1. Ge5C (space group I-4m2): PET-OMAD-S (machine-learned potential) min. optical phonon freq. at Γ (imag. as negative) 68.45 1/cm, isotropically averaged linear thermal expansion coefficient (TEC) at 300 K 5.812 10⁻⁶/K, mean Gruneisen parameter ⟨γ⟩ (300 K) 0.780, heat capacity at constant pressure (300 K) 132.06 J/(mol K), entropy at 298.15 K 170.70 J/(mol K)
2. AgBiTe2 (space group R-3m): PET-OMAD-S (machine-learned potential) min. optical phonon freq. at Γ (imag. as negative) 65.16 1/cm, isotropically averaged linear thermal expansion coefficient (TEC) at 300 K 23.56 10⁻⁶/K, mean Gruneisen parameter ⟨γ⟩ (300 K) 2.438, heat capacity at constant pressure (300 K) 103.64 J/(mol K), entropy at 298.15 K 208.88 J/(mol K); vs lab value: AgBiTe2 (phase not stated): linear thermal expansion coefficient 20 10⁻⁶/K (above 120 C, intermediate phase)
3. CaPb3 (space group Pm-3m, #221): DFT (PBEsol) min. optical phonon freq. at Γ (imag. as negative) 43.50 1/cm, isotropically averaged linear thermal expansion coefficient (TEC) at 300 K 20.93 10⁻⁶/K, mean Gruneisen parameter ⟨γ⟩ (300 K) 1.914, heat capacity at constant pressure (300 K) 102.96 J/(mol K), entropy at 298.15 K 209.04 J/(mol K)
4. Heusler LuCu2In (space group Fm-3m, #225): PET-OMAD-S (machine-learned potential) min. optical phonon freq. at Γ (imag. as negative) 107.3 1/cm, isotropically averaged linear thermal expansion coefficient (TEC) at 300 K 18.19 10⁻⁶/K, mean Gruneisen parameter ⟨γ⟩ (300 K) 2.173, heat capacity at constant pressure (300 K) 100.64 J/(mol K), entropy at 298.15 K 169.92 J/(mol K)
5. RuRh (space group P-3m1, #164): PET-OMAD-S (machine-learned potential) min. optical phonon freq. at Γ (imag. as negative) 124.0 1/cm, isotropically averaged linear thermal expansion coefficient (TEC) at 300 K 6.822 10⁻⁶/K, CTE perpendicular to c at 300 K 5.678 10⁻⁶/K, linear thermal expansivity along c at 300 K 9.109 10⁻⁶/K, mean Gruneisen parameter ⟨γ⟩ (300 K) 2.198, heat capacity at constant pressure (300 K) 46.96 J/(mol K)
6. CaMg2Bi2 (space group P-3m1, #164), at 1 GPa: PET-OMAD-S (machine-learned potential) min. optical phonon freq. at Γ (imag. as negative) 60.92 1/cm, isotropically averaged linear thermal expansion coefficient (TEC) at 300 K 16.06 10⁻⁶/K, CTE perpendicular to c at 300 K 13.79 10⁻⁶/K, linear thermal expansivity along c at 300 K 20.61 10⁻⁶/K, mean Gruneisen parameter ⟨γ⟩ (300 K) 1.401, heat capacity at constant pressure (300 K) 121.55 J/(mol K)
7. θ-TaN (space group P-6m2): DFT (PBEsol) min. optical phonon freq. at Γ (imag. as negative) 532.0 1/cm, isotropically averaged linear thermal expansion coefficient (TEC) at 300 K 4.104 10⁻⁶/K, CTE perpendicular to c at 300 K 4.215 10⁻⁶/K, linear thermal expansivity along c at 300 K 3.880 10⁻⁶/K, mean Gruneisen parameter ⟨γ⟩ (300 K) 1.546, heat capacity at constant pressure (300 K) 37.38 J/(mol K); vs lab value: TaN (hcp): linear thermal expansion coefficient 3.6 10⁻⁶/K; TaN (phase not stated): linear thermal expansion coefficient 3.6 10⁻⁶/K (300 to 973 K), linear thermal expansion coefficient 3.6 10⁻⁶/K (294 to 977 K, approximate), heat capacity 42.1 J/(mol K) (298 K)
8. hcp Ru (space group P63/mmc), at 6 GPa: DFT (PBEsol) min. optical phonon freq. at Γ (imag. as negative) 201.1 1/cm, isotropically averaged linear thermal expansion coefficient (TEC) at 300 K 5.290 10⁻⁶/K, CTE perpendicular to c at 300 K 4.750 10⁻⁶/K, linear thermal expansivity along c at 300 K 6.370 10⁻⁶/K, mean Gruneisen parameter ⟨γ⟩ (300 K) 2.032, heat capacity at constant pressure (300 K) 23.59 J/(mol K); vs lab value: Ru (P63/mmc) at ambient pressure: linear thermal expansion coefficient 6.4 10⁻⁶/K (polycrystal, 298 K, CRC Handbook value), heat capacity 25.3 J/(mol K) (323 K); Ru (hcp, P63/mmc) at ambient pressure: linear thermal expansion coefficient 6.7 10⁻⁶/K (in the basal plane, 300 K); Ru (hexagonal, P63/mmc) at ambient pressure: linear thermal expansion coefficient 8.8 10⁻⁶/K (along c, 323 K)
9. Hf3ZrN4 (space group P4/mmm): DFT (PBEsol) min. optical phonon freq. at Γ (imag. as negative) 107.8 1/cm, isotropically averaged linear thermal expansion coefficient (TEC) at 300 K 6.099 10⁻⁶/K, CTE perpendicular to c at 300 K 6.326 10⁻⁶/K, linear thermal expansivity along c at 300 K 5.646 10⁻⁶/K, mean Gruneisen parameter ⟨γ⟩ (300 K) 1.817, heat capacity at constant pressure (300 K) 160.24 J/(mol K)
10. HfAu2Al (space group Fm-3m, #225): DFT (PBEsol) min. optical phonon freq. at Γ (imag. as negative) 83.43 1/cm, isotropically averaged linear thermal expansion coefficient (TEC) at 300 K 11.40 10⁻⁶/K, heat capacity at constant pressure (300 K) 99.72 J/(mol K), entropy at 298.15 K 189.04 J/(mol K)
11. ScAu2Al (space group Fm-3m): DFT (PBEsol) min. optical phonon freq. at Γ (imag. as negative) 68.81 1/cm, isotropically averaged linear thermal expansion coefficient (TEC) at 300 K 15.08 10⁻⁶/K, mean Gruneisen parameter ⟨γ⟩ (300 K) 2.566, heat capacity at constant pressure (300 K) 99.64 J/(mol K), entropy at 298.15 K 173.92 J/(mol K)
12. Ga2AlP3 (space group P3m1, #156): DFT (PBEsol) min. optical phonon freq. at Γ (imag. as negative) 72.97 1/cm, isotropically averaged linear thermal expansion coefficient (TEC) at 300 K 4.037 10⁻⁶/K, CTE perpendicular to c at 300 K 4.003 10⁻⁶/K, linear thermal expansivity along c at 300 K 4.104 10⁻⁶/K, mean Gruneisen parameter ⟨γ⟩ (300 K) 0.588, heat capacity at constant pressure (300 K) 128.76 J/(mol K)